| Crystal | Space group | Case | Functional | Remark | Result | measured |
|---|---|---|---|---|---|---|
| monoclinic zinc gold fluoride ZnAu₂F₈ | C2/m | - | DFT-HSE06 | - | computed smallest direct band-gap energy E_g,dir 3.58 eV; computed band gap in the presence of spin-orbit coupling 3.52 eV; computed minimum direct band gap with spin-orbit coupling 3.54 eV | - |
| ScSnMoO6 | P42nm | - | r2SCAN+U | - | average phonon frequency of the Sc atoms 272 1/cm; average phonon frequency of the Sn atoms 204 1/cm; average phonon frequency of the Mo atoms 254 1/cm; average phonon frequency of the O atoms 447 1/cm | - |
| tetragonal CaGa₅ intermetallic | I4/mmm | - | DFT-r2SCAN | - | calculated density 5.40 g/cm^3 | - |
| trigonal titanium nitride Ti₇N₈ | P3̄m1 | - | DFT-r2SCAN | - | net magnetization 0.00 μB per atom | - |
| tetragonal Ta₂Pd₉Cu intermetallic | P4/mmm | - | DFT-r2SCAN | - | ε″ (interband, 0.5 eV) 15; ε″ (interband, 0.75 eV) 14; ε″ (interband, 1 eV) 31; ε″ (interband, 1.25 eV) 39; ε″ (interband, 1.5 eV) 40; ε″ (interband, 2 eV) 41 | - |
| orthorhombic iridium vanadium telluride IrVTe₄ | Pmn2₁ | - | r2SCAN+rVV10 | - | Ir 5d orbital occupancy per atom 8.1; Ir 5d-band center vs. E_F (occupied states) -3.17 eV; V 3d orbital occupancy per atom 3.9; V 3d-band center vs. E_F (occupied states) -1.62 eV; Te 5s orbital occupancy per atom 1.9; Te 5s-band center vs. E_F (occupied states) -11.43 eV | - |
| orthorhombic K₄P₂Se₆·4H₂O | Cmce | - | r2SCAN shifted to the HSE06 gap | - | zero-frequency electronic refractive index 2.01; optical dielectric constant 4.05; refractive index at 589 nm 2.11; long-wavelength Δn 0.160; optical anisotropy Δn (589 nm) 0.189; ν_d 14 | - |
| tetragonal silver cadmium aluminum sulfide AgCd₂AlS₄ | I4̄2m | - | DFT-r2SCAN | - | Kurtz–Perry effective second-harmonic generation coefficient d_KP 7.33 pm/V; d_max for E(2ω) ∥ E(ω) 10.0 pm/V; Miller coefficient 0.089 pm/V | - |
| tetragonal YCuOSe | P4/nmm | - | DFT-HSE06 | - | computed smallest direct band-gap energy E_g,dir 2.43 eV; computed band gap in the presence of spin-orbit coupling 2.37 eV | optical gap 2.58 eV (polycrystal, bulk), optical gap 2.58 eV (polycrystal, bulk sample) |
| orthorhombic Sc₃In intermetallic | Pmmn | - | DFT-r2SCAN | - | density of states at the Fermi energy 0.66 per eV per atom | - |
| TiGeVO6 | P42nm | - | r2SCAN+U and HSE06 | - | position of the strongest infrared absorption band 212 1/cm; infrared intensity I_IR of the strongest IR-active phonon 3982 km/mol; total IR intensity 16029 km/mol; highest polar LO phonon frequency 847 1/cm | - |
| hexagonal ZrMo₂ intermetallic | P6₃/mmc | - | DFT-r2SCAN | - | width of the energy range where the principal components of Re ε differ in sign 0.00 eV; ⟨ε_2^inter⟩ (800–2500 nm) 55 | - |
| hexagonal BaHSBr | P6₃mc | - | DFT-PBEsol | - | wavenumber of the lowest-lying optical phonon at the Brillouin zone centre (negative if imaginary) 37.85 1/cm; ⟨ε_∞⟩ 3.439; directionally averaged long-wavelength refractive index 1.855; birefringence Δn (n_e − n_o) -0.082 | - |
| monoclinic Y₂C₃N₆ | C2/m | - | GLLB-SC | doubtful | orientationally averaged effective hole mass (harmonic average) 2.467 mₑ | - |
| Sc2MgRu | P4/mmm | - | DFT-r2SCAN | - | bare conduction-electron plasma energy E_p 3.50 eV; lowest principal unscreened plasma frequency 2.90 eV; lowest-energy plasmon 12.21 eV; plasmonic figure of merit −ε′/ε″ at 633 nm 0.08; total solar absorptance of an opaque surface 44 %; luminous transmittance T_lum for a 10 nm thin film 27 % | - |
| orthorhombic calcium niobium nitride Ca₂NbN₃ | Cmc2₁ | at T = 600 K | DFT-r2SCAN | - | κ_L ∥ a (within one 100 nm grain) 4.3 W/m-K; intragrain lattice thermal conductivity along b for a grain size of 100 nm 4.8 W/m-K; single-grain lattice thermal conductivity κ_l (c axis, 100 nm grain) 7.6 W/m-K | - |
| orthorhombic Ti₈CN₃ | Cmmm | spin-orbit: if heavy | r2SCAN with the coupling to phonons | - | linear specific heat coefficient γ_el (r2SCAN, incl. any SOC correction) 16.39 mJ/(mol K²) | - |
| orthorhombic silver bismuth indium sulfide AgBi₂InS₅ | Cmc2₁ | In_{Bi}, 4a site at (0, 0.35, 0.28) | DFT-HSE06 | further charges may be stable | (0/−1) defect level above the top of the valence band 1.05 eV; (0/−1) defect level below the bottom of the conduction band 0.81 eV; (−1/−2) defect level above the top of the valence band 1.12 eV; (−1/−2) defect level below the bottom of the conduction band 0.75 eV | - |
| rhombohedral rubidium tantalum molybdenum oxide Rb₂Ta₃MoO₁₂ | R3̄m | - | DFT-r2SCAN | - | total spin magnetization with SOC 1.00 μB per formula unit | - |
| Mg2CoTa2O8 | C2/c | - | r2SCAN+U | - | effective mass of electrons 8.90 mₑ | - |
| tetragonal strontium phosphide Sr₃P₂ | I4̄2d | - | r2SCAN+rVV10 | - | basal-plane hole effective mass 0.72 mₑ; c-axis hole mass m_h,c 2.5 mₑ | - |
| Ba2LaRuO6 | P-1 | - | M05-2X | - | largest single-site spin moment (m_max) 2.396 μ_B | ordered moment 1.96 μB (powder, for Ru, neutron diffraction) |
| monoclinic Si₂SeS₃ | Cm | - | r2SCAN+rVV10 | - | average phonon frequency of the Si atoms 387 1/cm; average phonon frequency of the Se atoms 143 1/cm; average phonon frequency of the S atoms 257 1/cm | - |
| monoclinic Bi₂WO₄(TeO₃)₂ | C2/c | Te_{W} | r2SCAN+rVV10 with HSE06 band edges | - | ZPL (e⁻ capture at q = +1) 3.50 eV; Franck–Condon shift for electron capture at charge +1 1.12 eV; average phonon energy for electron capture in charge state +1 48 meV; lower limit on the Huang–Rhys factor for electron capture by a center of charge +1 23.4; classical energy barrier to non-radiative electron capture by the defect in charge state +1 1.28 eV; emission maximum assuming radiative electron capture by a center of charge +1 2.39 eV | - |
| cubic nickel sulfide NiS | Fm3̄m | - | DFT-r2SCAN | - | maximum local magnetic moment 1.23 μ_B; magnetisation μ_0M 0.00 T; E(lowest non-FM order) − E(FM) -268 meV per magnetic atom | NiS (NiAs type, P63/mmc): ordered moment 1.7 μB (for Ni, low-temperature phase, approximate) |
| W6Ni7 | R-3m | +0.5% biaxial strain in the (0001) plane | DFT-r2SCAN | - | out-of-plane strain normal to (0001) -0.339 % | - |
| orthorhombic La₃AgZn₃ intermetallic | Imm2 | - | DFT-r2SCAN | - | ε″ (interband, 0.5 eV) 96; ε″ (interband, 0.75 eV) 65; ε″ (interband, 1 eV) 51; ε″ (interband, 1.25 eV) 36; ε″ (interband, 1.5 eV) 28; ε″ (interband, 2 eV) 16 | - |
| YGe₃(010)/cubic La(110) | - | - | r2SCAN+rVV10 | - | minimum interfacial distance 2.94 Å; junction contact potential 2.22 eV | - |
| orthorhombic La₂InBi₅ intermetallic | Cmmm | (010) slab, top layer La, then 2 Bi and, on the other side, top layer InBi₃, then La | r2SCAN+rVV10 | - | mean specific surface energy 0.66 J/m²; directionally averaged mean tensile surface stress f 1.3 N/m | - |
| Zn3Ga | Pm-3m | - | DFT-r2SCAN | elastically unstable | calculated density 7.33 g/cm^3 | - |
| rhombohedral zinc indium gallium oxide ZnInGaO₄ | R3m | Se_{O}, Wyckoff position 3a at (0, 0, 0.36), chemical potentials most favourable to the defect | r2SCAN with HSE06 band edges | further charges may be stable | energy of defect formation with the Fermi level at the gap centre 2.10 eV | - |
| lime (CaO) | - | Caᵢ, in the growth environment that most promotes this defect | r2SCAN with HSE06 band edges | further charges may be stable | formation energy E_f of the defect with charge +1 for a Fermi level at the top of the valence band 4.05 eV; formation energy E_f of the defect with charge 0 for a Fermi level at the top of the valence band 9.32 eV | - |